[r2SCAN+U+rVV10] R-phase BiFeO3: largest atom-resolved magnetic moment = 3.89 μB, μ_0M_s = 0.00 T, energy change from FM to the most stable non-FM ordering = -218 meV per magnetic atom [measured: ordered moment = 3.7 μB (perovskite, for Fe, neutron diffraction); BiFeO3 (R3c): saturation magnetisation = 0.03213 T (298 K, weak ferromagnetism of thin film, fields up to 10 kOe, VSM)]
[r2SCAN] U4Os7Be6 (space group Im-3m): largest atom-resolved magnetic moment = 0.83 μB, μ_0M_s = 0.17 T, modulus of the electron spin polarization P(EF) = 42 %, energy change from FM to the most stable non-FM ordering = 13 meV per magnetic atom
[r2SCAN] CoMnN4Si2 (space group Pc): largest atom-resolved magnetic moment = 3.83 μB, μ_0M_s = 0.28 T, energy change from FM to the most stable non-FM ordering = -211 meV per magnetic atom
[r2SCAN] B4CoNp (space group I4/mmm): largest atom-resolved magnetic moment = 3.19 μB, μ_0M_s = 0.00 T, modulus of the electron spin polarization P(EF) = 0.0 %, energy change from FM to the most stable non-FM ordering = -18 meV per magnetic atom
[r2SCAN] Fe3NRh (space group P4/mmm): largest atom-resolved magnetic moment = 3.03 μB, μ_0M_s = 2.13 T, modulus of the electron spin polarization P(EF) = 53 %, energy change from FM to the most stable non-FM ordering = 49.1 meV per magnetic atom [measured: Fe3NRh (Pm-3m): saturation moment per atom = 1.66 μB (powder, saturation magnetisation)]
[r2SCAN] CoFe2SiN4 (space group I-42m): largest atom-resolved magnetic moment = 3.37 μB
[r2SCAN+U] NaO6RuSrTi (space group P-1): largest atom-resolved magnetic moment = 1.42 μB, μ_0M_s = 0.00 T, energy change from FM to the most stable non-FM ordering = -124 meV per magnetic atom
[r2SCAN+U] Co2F3O (space group Imma): largest atom-resolved magnetic moment = 2.81 μB, μ_0M_s = 0.18 T, energy change from FM to the most stable non-FM ordering = -107 meV per magnetic atom
[PBE] CoO6SbSr2 (space group P-1): largest atom-resolved magnetic moment = 2.67 μB, μ_0M_s = 0.00 T, energy change from FM to the most stable non-FM ordering = -76 meV per magnetic atom
[r2SCAN] CaMn2N3 (space group P3_112): largest atom-resolved magnetic moment = 3.16 μB, μ_0M_s = 1.28 T, modulus of the electron spin polarization P(EF) = 32 %, energy change from FM to the most stable non-FM ordering = 7 meV per magnetic atom
[r2SCAN] NaBa2OsO6 (space group Fm-3m): largest atom-resolved magnetic moment = 0.44 μB, μ_0M_s = 0.08 T, modulus of the electron spin polarization P(EF) = 97 % [measured: saturation moment per atom = 0.02 μB (double perovskite)]
[r2SCAN] YTc3B2 (space group P6/mmm): largest atom-resolved magnetic moment = 0.56 μB, μ_0M_s = 0.00 T, modulus of the electron spin polarization P(EF) = 0.0 %, energy change from FM to the most stable non-FM ordering = -22 meV per magnetic atom
[r2SCAN] Cl6MnRb2 (space group Fm-3m): largest atom-resolved magnetic moment = 2.92 μB, μ_0M_s = 0.00 T, energy change from FM to the most stable non-FM ordering = -3 meV per magnetic atom
[r2SCAN+U] CoMg2O6W (space group R3): largest atom-resolved magnetic moment = 2.55 μB, μ_0M_s = 0.00 T, energy change from FM to the most stable non-FM ordering = -1 meV per magnetic atom
[r2SCAN+U] Fe3SiO5 (space group P-31m): largest atom-resolved magnetic moment = 3.45 μB, μ_0M_s = 0.00 T, energy change from FM to the most stable non-FM ordering = -26 meV per magnetic atom
[r2SCAN+U] As3Li4O20V5 (space group Pm) (remark: the magnetic order is undecided): largest atom-resolved magnetic moment = 0.71 μB, μ_0M_s = 0.12 T, energy change from FM to the most stable non-FM ordering = 0.0 meV per magnetic atom
[r2SCAN+rVV10] F3NaV (space group Fddd): largest atom-resolved magnetic moment = 2.24 μB, μ_0M_s = 0.00 T, energy change from FM to the most stable non-FM ordering = -24.4 meV per magnetic atom
[r2SCAN] TiRuRhGe (space group F-43m) (remark: the magnetic order is undecided): largest atom-resolved magnetic moment = 0.46 μB, μ_0M_s = 0.21 T, modulus of the electron spin polarization P(EF) = 98 %, energy change from FM to the most stable non-FM ordering = 5 meV per magnetic atom
[r2SCAN] AlCaIrO5 (space group C2/c): largest atom-resolved magnetic moment = 0.73 μB, μ_0M_s = 0.00 T, energy change from FM to the most stable non-FM ordering = -75 meV per magnetic atom
[PBE] Cr2MnP (space group I-42m): largest atom-resolved magnetic moment = 1.19 μB, μ_0M_s = 0.35 T, modulus of the electron spin polarization P(EF) = 14 %, energy change from FM to the most stable non-FM ordering = 23 meV per magnetic atom
[r2SCAN] MnCoPtAl (space group P4/nmm): largest atom-resolved magnetic moment = 3.51 μB, μ_0M_s = 1.12 T, modulus of the electron spin polarization P(EF) = 80 %, energy change from FM to the most stable non-FM ordering = 62 meV per magnetic atom
[PBE] CoGaMn2 (space group R-3m): largest atom-resolved magnetic moment = 2.80 μB, μ_0M_s = 0.00 T, modulus of the electron spin polarization P(EF) = 0.0 % [measured: CoGaMn2 (F-43m): saturation moment per atom = 0.525 μB (5 K, magnetometry)]
[r2SCAN+rVV10] AlCrSe3 (space group P-3m1) (remark: the magnetic order is undecided): largest atom-resolved magnetic moment = 2.96 μB, μ_0M_s = 0.31 T, energy change from FM to the most stable non-FM ordering = 0.0 meV per magnetic atom
[r2SCAN+D4] CuSe3V (space group Pnma) (remark: the magnetic order is undecided): largest atom-resolved magnetic moment = 0.31 μB, μ_0M_s = 0.00 T, modulus of the electron spin polarization P(EF) = 0.0 %, energy change from FM to the most stable non-FM ordering = -1 meV per magnetic atom